DFT results

Compound & Space group & Case & Method & Volume [Å³/atom] & observed \\
\hline
La$_2$Mn$_2$Fe$_{15}$ & R$\bar{3}$m & - & r2SCAN & 15 & - \\
ScZrBi & I4/mmm & - & r2SCAN & 24 & - \\
LaRe3O12 & P63/m & - & r2SCAN+rVV10 & 16 & - \\
Ag5Al4 & P63/mcm & - & PET-MAD-S 1.6 (machine-learned potential) & 17 & - \\
CaGaN & P4/mmm & - & PBEsol & 16 & CaGaN (P4/nmm): volume 16.05 Å³/atom (diffraction) \\
BaPbSn2Te4 & P2/m & - & r2SCAN+rVV10 & 35 & - \\
TiCoNiZn & F$\bar{4}$3m & - & r2SCAN & 12 & - \\
BaPtSb & I4$_1$md & - & r2SCAN & 29 & - \\
CdSiP$_2$ chalcopyrite & - & - & PBEsol & 21 & - \\
Ti$_3$S$_3$Se$_2$Te & R3 & external pressure of 1.5 GPa & vdW-DF-C09 & 20 & - \\
Ti3Pt4In & Pmma & - & r2SCAN & 16 & - \\
La$_3$Pd$_4$Cu$_4$ & Immm & - & r2SCAN & 19 & - \\